How well do first-principles methods describe alpha-Mn3O4?

Net moment: calculated: GGA-PBE 0 μB/atom; r2SCANh 0 μB/atom; r²SCAN 0 μB/atom; r2SCAN+U+rVV10 0 μB/atom; r2SCAN+U 0 μB/atom; HSE 0 μB/atom | expt.: 0.267 μB (saturation moment per atom, in a field of 10 kOe); 0.264 μB (saturation moment per atom, body-centred tetragonal, 0 K); 0.2643 μB (saturation moment per atom, spinel, single crystal, magnetometry)
Heat capacity at 300 K: calculated: r2SCAN+U 136.5 J/(K mol Mn3O4) | expt.: 33.29 cal/(mol K) (heat capacity, I, 298 K)
Highest zone-center phonon (calculated without LO-TO splitting): calculated: GGA-PBEsol 599 cm⁻¹; r2SCANh 664 cm⁻¹; B3LYP 658 cm⁻¹; r2SCAN+U, harmonic 642 cm⁻¹; MS2 635 cm⁻¹; AM05 592 cm⁻¹; GGA-PBE 584 cm⁻¹; HSEsol 686 cm⁻¹; HSE 675 cm⁻¹; vdW-DF-cx 594 cm⁻¹; PBE0 677 cm⁻¹; r²SCAN 629 cm⁻¹; r2SCAN+D4 631 cm⁻¹; DFT-LDA 630 cm⁻¹ | expt.: 660 cm⁻¹ (tetragonal spinel, single crystal, 300 K, Raman scattering)
Bulk modulus: calculated: GGA-PBE 117 GPa; PBEsol, Reuss's bound, as under hydrostatic pressure 130 GPa; HSE 140 GPa; r2SCAN+U, under hydrostatic pressure 140 GPa; PBE0 141 GPa; GGA-PBEsol 134 GPa; PET-OMat, Reuss's bound at 300 K, on a structure that the potential relaxed and DFT didn't 116 GPa; BLYP, Reuss's bound, as under hydrostatic pressure 96.2 GPa; r2SCAN+rVV10 149 GPa; rev-vdW-DF2 129 GPa; r²SCAN 143 GPa; LDA, under hydrostatic pressure 228 GPa; r2SCAN+U+rVV10 148 GPa; DFT-LDA 227 GPa | expt.: 137 GPa (hausmannite, powder, isothermal, K' assumed 4, diamond anvil cell XRD); 134 GPa (tetragonal spinel, powder, high-pressure XRD); 137.4 GPa; 132.6 GPa (synchrotron X-ray diffraction to 7.2 GPa)
Formation energy: calculated: HSE -1.972 eV/atom; SCAN -2.075 eV/atom; GGA-PBEsol -1.579 eV/atom; vdW-DF-cx -1.694 eV/atom; GGA-PBE -1.607 eV/atom; r2SCAN0 -2.144 eV/atom; r2SCANh -2.129 eV/atom; B3LYP -2.137 eV/atom; r²SCAN -2.083 eV/atom; RPBE -1.555 eV/atom; BEEF-vdW, with its ensemble's spread -1.747 eV/atom; PBE0 -1.989 eV/atom; rVV10 -1.777 eV/atom; optB86b-vdW -1.762 eV/atom | expt.: -1387.8 kJ/mol, or -2.0548 eV/atom (formation enthalpy, 298 K)
Cohesive energy: calculated: r2SCAN+rVV10 5.24 eV/atom; GGA-PBE 5.07 eV/atom; r²SCAN 5.09 eV/atom; RPA, on the r2SCAN+U structure 4.51 eV/atom | expt.: 3226.6 kJ/mol, or 4.7774 eV per atom (enthalpy of atomisation at 298 K)
Lattice constant c: calculated: vdW-DF2 9.708 Å; GGA-PBE 9.57 Å; optB86b-vdW 9.374 Å; rVV10 9.483 Å; GGA-PBEsol 9.312 Å; MS2 9.427 Å; RPBE 9.844 Å; BEEF-vdW 9.716 Å; r2SCAN0 9.423 Å; HSE 9.525 Å; optB88-vdW 9.41 Å; PBE0 9.525 Å; rev-vdW-DF2 9.38 Å; r²SCAN 9.431 Å | expt.: 9.44 Å (hausmannite); 9.46 Å (hausmannite); 9.47 Å (hausmannite); 9.439 Å (tetragonal)
Thermal expansion at 300 K: calculated: r2SCAN+U 7.1 10⁻⁶/K | expt.: 8.8 10⁻⁶/K (298 to 1073 K)
Density: calculated: r2SCANh 4.88 g/cm³; HSE 4.83 g/cm³; r²SCAN 4.88 g/cm³; GGA-PBE 4.8 g/cm³; r2SCAN+U 4.8 g/cm³; r2SCAN+U+rVV10 4.85 g/cm³ | expt.: 4.7 g/cm³ (hausmannite); 4.8 g/cm³ (hausmannite); 4.86 g/cm³ (given as specific gravity)
Volume: calculated: HSE 11.23 Å³/atom; PBE0 11.23 Å³/atom; r²SCAN 11.12 Å³/atom; GGA-PBE 11.31 Å³/atom; BLYP 11.74 Å³/atom; PBEsol, at 300 K with vibrations, on the crystal relaxed again in that 10.85 Å³/atom; revTPSS 11.08 Å³/atom; r2SCANh 11.12 Å³/atom; B3LYP 11.54 Å³/atom; rVV10 11.34 Å³/atom; vdW-DF2 11.91 Å³/atom; BEEF-vdW 11.65 Å³/atom; GGA-PBEsol 10.74 Å³/atom; r2SCAN+U, at 300 K with vibrations 11.43 Å³/atom | expt.: 11.22 Å³/atom (diffraction)